* La2MgRh2 (Immm): r2SCAN meta-GGA Drude plasma frequency 3.67 eV, rms band velocity at the Fermi level 4.00 ×10⁵ m/s, electrical resistivity times electron MFP 16.0 ×10⁻¹⁶ Ω m², minimum plasma energy ħω_p 3.55 eV, max. plasma freq. 3.82 eV, resistivity × MFP along the best axis 13.9 ×10⁻¹⁶ Ω m²
* H (I4/mmm, No. 139), pressure: 2 GPa: DFT-LDA (remark: without LO-TO splitting) maximum zone-center phonon frequency (no LO-TO splitting) 4070 cm^-1; vs experimental value: H2 (P63/mmc) at ambient pressure: highest zone-centre phonon 4150 cm⁻¹ (coherent Raman spectroscopy of the Q1(0) vibron)